r2SCAN+U run on TlNpSnBr6 [P-31c] finished: convex hull distance ΔE_hull = 36 meV per atom, volumetric mass density = 4.88 g/cm3
r2SCAN meta-GGA run on V3PdN [Cmcm, orthorhombic] finished: heat of formation = -0.66 eV atom⁻¹
r2SCAN+D4 run on MoPt2-type VPt2 finished: volume per atom = 14.4 Å3/atom [experiment: volume = 14.39 Å³/atom (diffraction)]
r2SCAN+rVV10 run on HfTe [P4/nmm, tetragonal] finished: Vzz(Hf) = 10.1 ×10²¹ V/m², asymmetry parameter of the electric field gradient at Hf = 0.00, magnitude of the Hf quadrupole coupling constant = 826 MHz, max. NQR freq. (Hf) = 177 MHz, Vzz(Te) = 12.1 ×10²¹ V/m², asymmetry parameter of the electric field gradient at Te = 0.00
MS-B86bl run on ZrIr2Fe [P4/mmm, tetragonal] finished: calculated band gap Eg = 0.00 eV
r2SCAN meta-GGA run on ScNbO4 (scandium niobate) [C2/c, monoclinic] finished: average electronic part of the relative permittivity = 5.158, directionally averaged long-wavelength refractive index = 2.271
r2SCAN+rVV10 run on Y6ZnSb2 [P-62m] finished: bulk modulus B0 = 63 GPa
AM05 run on BaMgAg2Si [I-4m2, tetragonal] finished: volume per atom = 23.1 Å3/atom
r2SCAN meta-GGA run on La5AlSn2 [I4/mcm, tetragonal], 119Sn Mössbauer spectrum finished: Sn isomer shift relative to CaSnO3 or SnO2 = 1.92 mm/s, QS(Sn) = -1.15 mm/s, Vzz(Sn) = 12.9 ×10²¹ V/m², asymmetry parameter of the electric field gradient at Sn = 0.67
r2SCAN+rVV10 run on GeSe [P63mc] finished: Wulff area ratio A_{hkl}/A_total for the dominant form = 64 %, elongation of the Wulff shape = 1, nanoparticle formation energy (size 5 nm) = -0.070 eV atom⁻¹
r2SCAN+rVV10 run on BaSn2Te3 [Pmc2_1, orthorhombic] finished: convex hull distance ΔE_hull = 55 meV per atom, cohesion energy = 3.62 eV atom⁻¹, volumetric mass density = 5.94 g/cm3, formation enthalpy with spin-orbit coupling = -0.828 eV atom⁻¹
r2SCAN, with independent particles run on HfS5 [Cmcm, orthorhombic] finished: imaginary part of the film's refractive index at 365 nm = 1.48, refractive index n of the film at 365 nm = 2.11
r2SCAN+U+rVV10 run on NaMoCl6 [P4_2/m, tetragonal] finished: Vzz(Na) = 0.39 ×10²¹ V/m², asymmetry parameter of the electric field gradient at Na = 0.00, magnitude of the Na quadrupole coupling constant = 0.984 MHz, max. NQR freq. (Na) = 0.492 MHz, Vzz(Mo) = 13.9 ×10²¹ V/m², asymmetry parameter of the electric field gradient at Mo = 0.14
r2SCAN+SOC run on VN (vanadium nitride) [I4_1md, tetragonal] (remark: The undoped crystal's own electrons and holes change the coefficient by 10 μV/K or more up to 10¹⁹ per cm³ at 300 K, up to 10²⁰ at 600 K and up to 10²⁰ at 900 K, and the second set's often at heavier doping and lower temperature too. Those values hang on the gap, and on giving electrons and holes the same relaxation time. r2SCAN usually makes a gap too narrow. HSE06 gives these bands a gap of 0.34 eV) finished: Seebeck coefficient at zero doping and 300 K with 1/τ(E) ∝ DOS(E) = 148 μV/K, Seebeck coefficient at zero doping and 600 K with 1/τ(E) ∝ DOS(E) = 106 μV/K, Seebeck coefficient at zero doping and 900 K with 1/τ(E) ∝ DOS(E) = 86 μV/K
PET-OMat-S (machine-learned potential) run on MgY2Ag [P4mm, tetragonal] finished: bulk modulus B0 = 45 GPa
DFT (PBEsol) run on Fe7Ir [P4/mmm, tetragonal] finished: a-axis resistivity at 300 K = 14 μΩ cm, c-axis resistivity at 300 K = 15 μΩ cm
r2SCAN+rVV10 run on C14H11Br2N [P2_1, monoclinic] finished: electron effective mass along [010] = 8.3 m₀, effective electron mass at 4° to the a direction = 22 m₀
r2SCAN meta-GGA run on ordered Ga0.6In0.4P0.8Sb0.2 [Cm, monoclinic], fixed Ga3In2As4Sb cell (remark: without LO-TO splitting) finished: top zone-centre optical mode = 322 cm^-1
r2SCAN+U run on CaV2O5 [Pmmn, orthorhombic], T/K = 300 finished: lattice thermal conductivity = 6.4 W/m·K, lattice thermal conductivity κl in the absence of isotopic disorder = 6.4 W/m·K, lattice thermal conductivity κL for 100 nm grains = 5.0 W/m·K, lattice thermal diffusivity αL = 2.6 mm²/s, heat capacity at constant volume (Cv) = 2.44 MJ/(m³ K), anharmonic phonon linewidth as a percentage of phonon frequency (weighted by heat capacity) = 1.6
r2SCAN, Reuss's bound at 300 K run on CeRhIn5 [P4/mmm, tetragonal] finished: bulk modulus B0 = 70 GPa [experiment: bulk modulus = 82.5 GPa (tetragonal HoCoGa5 type, single crystal, 300 K, resonant ultrasound spectroscopy)]
r2SCAN with HSE06 band edges run on SrMg2N2 [P-3m1], N vacancy, in the growth that favours it most (remark: further charges may be stable) finished: formation energy with the Fermi level at midgap = 1.22 eV
r2SCAN meta-GGA run on IrZn3 [I4/mmm, tetragonal] finished: Ir–Zn nearest-neighbor distance = 2.60 Å, Zn–Zn nearest-neighbor distance = 2.60 Å
DFT (PBEsol) run on Ca2IrZnC [P4/mmm, tetragonal] finished: bulk modulus B0 = 82 GPa
HSE06 hybrid DFT run on wolframite-type indium vanadate, (100) in-plane biaxial strain of +0.75% finished: calculated Eg^dir = 2.987 eV